| Crystal | Space group | experimental value | Method | Remark | Result |
|---|---|---|---|---|---|
| orthorhombic Cs₃KEu₄Mo₈O₃₂ | F222 | - | r²SCAN | the magnetic order is undecided | largest atom-resolved magnetic moment 5.93 μB; saturation magnetization 0.36 T; energy of the lowest non-ferromagnetic order relative to the ferromagnetic state 0.0 meV per magnetic atom |
| monoclinic NbVSiO₅ | C2/c | - | r2SCAN+U | - | largest atom-resolved magnetic moment 2.12 μB; saturation magnetization 0.24 T; energy of the lowest non-ferromagnetic order relative to the ferromagnetic state 10 meV per magnetic atom |
| tetragonal Sr₂Mn₂OSe₂F₂ | I4/mmm | - | r²SCAN | - | largest atom-resolved magnetic moment 3.94 μB; saturation magnetization 0.00 T; energy of the lowest non-ferromagnetic order relative to the ferromagnetic state -159 meV per magnetic atom |
| La2FeAlO6 | R-3 | - | r²SCAN | - | largest atom-resolved magnetic moment 3.91 μB; saturation magnetization 0.00 T; energy of the lowest non-ferromagnetic order relative to the ferromagnetic state -17 meV per magnetic atom |
| hexagonal Y₂CoSi | P6₃/mmc | - | r²SCAN | the magnetic order is undecided | largest atom-resolved magnetic moment 0.77 μB; saturation magnetization 0.02 T; magnitude of the spin polarisation P at the Fermi energy 1 %; energy of the lowest non-ferromagnetic order relative to the ferromagnetic state 2 meV per magnetic atom |
| tetragonal TaMnSb | I4/mmm | - | r²SCAN | - | largest atom-resolved magnetic moment 3.94 μB; saturation magnetization 0.78 T; magnitude of the spin polarisation P at the Fermi energy 12 %; energy of the lowest non-ferromagnetic order relative to the ferromagnetic state 43 meV per magnetic atom |
| FeRhO3 | P63/mmc | - | r2SCAN+U | - | largest atom-resolved magnetic moment 3.73 μB; saturation magnetization 0.00 T; energy of the lowest non-ferromagnetic order relative to the ferromagnetic state -264 meV per magnetic atom |
| orthorhombic Ca₂FeOsO₆ | Cmc2₁ | - | r2SCAN+U | - | largest atom-resolved magnetic moment 3.85 μB; saturation magnetization 0.00 T; energy of the lowest non-ferromagnetic order relative to the ferromagnetic state -222.4 meV per magnetic atom |
| cubic Sc₆Ir₂O | Fm-3m | - | r²SCAN | - | largest atom-resolved magnetic moment 0.19 μB; saturation magnetization 0.00 T; magnitude of the spin polarisation P at the Fermi energy 0.00 %; energy of the lowest non-ferromagnetic order relative to the ferromagnetic state -14 meV per magnetic atom |
| orthorhombic MnAs₂ | Pnnm | - | r²SCAN | - | largest atom-resolved magnetic moment 3.26 μB; saturation magnetization 0.00 T; magnitude of the spin polarisation P at the Fermi energy 0.00 %; energy of the lowest non-ferromagnetic order relative to the ferromagnetic state -34 meV per magnetic atom |
| CsCl-type CoAl | - | - | r²SCAN | - | largest atom-resolved magnetic moment 0.59 μB; saturation magnetization 0.00 T; magnitude of the spin polarisation P at the Fermi energy 0.00 %; energy of the lowest non-ferromagnetic order relative to the ferromagnetic state -21.2 meV per magnetic atom |
| Sr2NdRuO6 | C2/m | - | r2SCAN+rVV10 | 4f moments left out | largest atom-resolved magnetic moment 1.61 μB; saturation magnetization 0.00 T; energy of the lowest non-ferromagnetic order relative to the ferromagnetic state -33 meV per magnetic atom |
| monoclinic Tb₅Ru₂O₁₂ | C2/m | - | r²SCAN | 4f moments left out | largest atom-resolved magnetic moment 1.34 μB; saturation magnetization 0.00 T; energy of the lowest non-ferromagnetic order relative to the ferromagnetic state -14 meV per magnetic atom |
| orthorhombic Y₂NiSnSe₆ | Pnma | - | r2SCAN+rVV10 | - | largest atom-resolved magnetic moment 0.60 μB; saturation magnetization 0.00 T; magnitude of the spin polarisation P at the Fermi energy 0.00 %; energy of the lowest non-ferromagnetic order relative to the ferromagnetic state -10 meV per magnetic atom |
| hexagonal Ni₂MnS₃ | P6₃/mmc | - | r²SCAN | - | largest atom-resolved magnetic moment 4.21 μB; saturation magnetization 0.00 T; energy of the lowest non-ferromagnetic order relative to the ferromagnetic state -124 meV per magnetic atom |
| post-spinel CaV₂O₄ | - | ordered moment 1.06 μB (for V, at 4.2 K, by neutron diffraction, on a polycrystal) | r²SCAN | - | largest atom-resolved magnetic moment 1.45 μB; saturation magnetization 0.00 T; energy of the lowest non-ferromagnetic order relative to the ferromagnetic state -25 meV per magnetic atom |
| monoclinic Gd₄C₂I₅ | C2/m | - | r2SCAN+rVV10 | the magnetic order is undecided | largest atom-resolved magnetic moment 7.03 μB; saturation magnetization 0.00 T; magnitude of the spin polarisation P at the Fermi energy 0.00 %; energy of the lowest non-ferromagnetic order relative to the ferromagnetic state -18 meV per magnetic atom |
| infinite-layer SrCuO₂ | P4/mmm | - | r2SCAN+U | - | largest atom-resolved magnetic moment 0.54 μB; saturation magnetization 0.00 T |
| orthorhombic SrRh | Pnma | - | r²SCAN | the magnetic order is undecided | largest atom-resolved magnetic moment 0.28 μB; saturation magnetization 0.00 T; magnitude of the spin polarisation P at the Fermi energy 0.00 %; energy of the lowest non-ferromagnetic order relative to the ferromagnetic state -2 meV per magnetic atom |
| FeCo8Ir3B4 | Pm | - | r²SCAN | - | largest atom-resolved magnetic moment 2.92 μB; saturation magnetization 1.14 T; magnitude of the spin polarisation P at the Fermi energy 48 %; energy of the lowest non-ferromagnetic order relative to the ferromagnetic state 26 meV per magnetic atom |
| tetragonal MoOBr₃ | P4₂nm | - | r2SCAN+U+rVV10 | the magnetic order is undecided | largest atom-resolved magnetic moment 0.45 μB; saturation magnetization 0.09 T; energy of the lowest non-ferromagnetic order relative to the ferromagnetic state 0.0 meV per magnetic atom |
| monoclinic Y₆CN₂ | C2/m | - | r2SCAN+rVV10 | - | largest atom-resolved magnetic moment 0.13 μB; saturation magnetization 0.00 T; magnitude of the spin polarisation P at the Fermi energy 0.00 % |
| orthorhombic Mo₂Te₃ | Cmcm | - | r2SCAN+rVV10 | the magnetic order is undecided | largest atom-resolved magnetic moment 0.36 μB; saturation magnetization 0.06 T; magnitude of the spin polarisation P at the Fermi energy 86 %; energy of the lowest non-ferromagnetic order relative to the ferromagnetic state 1 meV per magnetic atom |
| rhombohedral CeAuAl₄Ge₂ | R-3m | - | r²SCAN | the magnetic order is undecided | largest atom-resolved magnetic moment 1.04 μB; saturation magnetization 0.00 T; magnitude of the spin polarisation P at the Fermi energy 66 % |